Calculated properties

With r²SCAN, we obtain for Pr2Ni2In (space group P4/mbm) a shear modulus of 31.0 GPa, a Young's modulus of 81.7 GPa, a Poisson ratio of 0.32, a density of 7.76 g/cm³, a hydrostatic bulk modulus of 73.9 GPa and a universal anisotropy index of 0.62. With GGA-PBEsol, we obtain for Ti$_{2}$SiC (space group P6$_{3}$/mmc) a shear modulus of 131 GPa and a Young's modulus of 315 GPa. With r²SCAN, we obtain for ScCu$_{5}$ (space group P6/mmm) a shear modulus of 53.6 GPa, a Young's modulus of 142 GPa, a Poisson ratio of 0.32, a density of 7.34 g/cm³, a hydrostatic bulk modulus of 133 GPa and a universal anisotropy index of 0.05. With r²SCAN, we obtain for Ca$_{6}$InO$_{8}$ (space group Fm$\bar{3}$m) a shear modulus of 62.0 GPa, a Young's modulus of 155 GPa, a Poisson ratio of 0.25, a density of 3.70 g/cm³, a hydrostatic bulk modulus of 105 GPa and a universal anisotropy index of 0.01. With r²SCAN, we obtain for Cr2Ni9Sn (space group P4/mmm) a shear modulus of 86.1 GPa, a Young's modulus of 225 GPa, a Poisson ratio of 0.30, a density of 9.03 g/cm³, a hydrostatic bulk modulus of 191 GPa and a universal anisotropy index of 1.3. With GGA-PBEsol, we obtain for Zr$_{3}$Zn$_{3}$O (space group Fd$\bar{3}$m) a shear modulus of 75 GPa and a Young's modulus of 191 GPa. With r²SCAN, we obtain for Ti$_{4}$In$_{2}$B$_{2}$C (space group R$\bar{3}$m) a shear modulus of 117 GPa and a Young's modulus of 278 GPa. With r2SCAN+U, we obtain for alpha-Sr$_{2}$Cu(BO$_{3}$)$_{2}$ a shear modulus of 33 GPa and a Young's modulus of 88 GPa. Calculations on alpha-Sb$_{2}$Te$_{3}$ with r2SCAN+rVV10 yield a shear modulus of 20 GPa and a Young's modulus of 50 GPa. As measured, it has a shear modulus of 18 GPa (polycrystal, 300 K, resonant ultrasound) and a Young's modulus of 45 GPa (polycrystal, 300 K, resonant ultrasound). With r²SCAN, we obtain for TbNiGa (space group Pnma) a shear modulus of 25.8 GPa, a Young's modulus of 71.1 GPa, a Poisson ratio of 0.38, a density of 8.95 g/cm³, a hydrostatic bulk modulus of 96.7 GPa and a universal anisotropy index of 1.7. With r²SCAN, we obtain for InZr5S8 (space group C2/m) a shear modulus of 29.8 GPa, a Young's modulus of 76.1 GPa, a Poisson ratio of 0.28, a density of 4.44 g/cm³, a hydrostatic bulk modulus of 55.3 GPa and a universal anisotropy index of 0.61. With r2SCAN+rVV10, we obtain for Y$_{4}$Sb$_{3}$S (space group Cmmm) a shear modulus of 45.3 GPa, a Young's modulus of 112 GPa, a Poisson ratio of 0.24, a density of 5.70 g/cm³, a hydrostatic bulk modulus of 71.1 GPa and a universal anisotropy index of 0.90. Calculations on La$_{2}$MgGa$_{6}$ (space group P$\bar{3}$m1) with r²SCAN yield a shear modulus of 45.1 GPa, a Young's modulus of 111 GPa, a Poisson ratio of 0.23, a density of 6.28 g/cm³, a hydrostatic bulk modulus of 67.3 GPa and a universal anisotropy index of 0.20. With r²SCAN, we obtain for Sr$_{2}$CuHfS$_{5}$ (space group Cmc2$_{1}$) a shear modulus of 28.0 GPa, a Young's modulus of 71.7 GPa, a Poisson ratio of 0.28, a density of 4.79 g/cm³, a hydrostatic bulk modulus of 52.9 GPa and a universal anisotropy index of 0.57. With r²SCAN, we obtain for Bi2RuO6 (space group P-1) a shear modulus of 54 GPa and a Young's modulus of 135 GPa. With r²SCAN, we obtain for SmPd2Al3 (space group P6/mmm, no. 191) a shear modulus of 66.1 GPa, a Young's modulus of 168 GPa, a Poisson ratio of 0.27, a density of 6.91 g/cm³, a hydrostatic bulk modulus of 120 GPa and a universal anisotropy index of 0.06. With r²SCAN, we obtain for CaLa2Ni6 (space group P6/mmm) a shear modulus of 32.7 GPa, a Young's modulus of 87.3 GPa, a Poisson ratio of 0.34, a density of 6.63 g/cm³, a hydrostatic bulk modulus of 86.7 GPa and a universal anisotropy index of 0.17. With r²SCAN, we obtain for V$_{5}$Ni$_{2}$Ru (space group P$\bar{4}$m2) a shear modulus of 110 GPa and a Young's modulus of 284 GPa. With r²SCAN, we obtain for BiInF$_{6}$ (space group R$\bar{3}$) a shear modulus of 13.4 GPa, a Young's modulus of 28.4 GPa, a Poisson ratio of 0.06, a density of 5.37 g/cm³, a hydrostatic bulk modulus of 6.2 GPa and a universal anisotropy index of 8.9. Calculations on CaSnV$_{2}$O$_{8}$ (space group C2/m) with r²SCAN yield a shear modulus of 38.9 GPa, a Young's modulus of 97.9 GPa, a Poisson ratio of 0.26, a density of 3.81 g/cm³, a hydrostatic bulk modulus of 58.7 GPa and a universal anisotropy index of 0.93. With r2SCAN+U, we obtain for Cr3B7O13Cl (space group F-43c) a shear modulus of 103 GPa, a Young's modulus of 256 GPa, a Poisson ratio of 0.25, a density of 3.55 g/cm³, a hydrostatic bulk modulus of 171 GPa and a universal anisotropy index of 0.22. Calculations on HgUO$_{4}$ (space group Cmmm) with r2SCAN+rVV10 yield a shear modulus of 25.4 GPa, a Young's modulus of 69.3 GPa, a Poisson ratio of 0.37, a density of 9.21 g/cm³, a hydrostatic bulk modulus of 66.5 GPa and a universal anisotropy index of 16. Calculations on Zn$_{4}$Sn$_{2}$O$_{7}$(O$_{3}$) (space group Imm2) with r²SCAN yield a shear modulus of 19 GPa and a Young's modulus of 52 GPa. With r2SCAN+rVV10, we obtain for La$_{4}$RhIrSe$_{2}$ (space group P2/m) a shear modulus of 32.1 GPa, a Young's modulus of 84.1 GPa, a Poisson ratio of 0.31, a density of 7.64 g/cm³, a hydrostatic bulk modulus of 74.7 GPa and a universal anisotropy index of 0.54.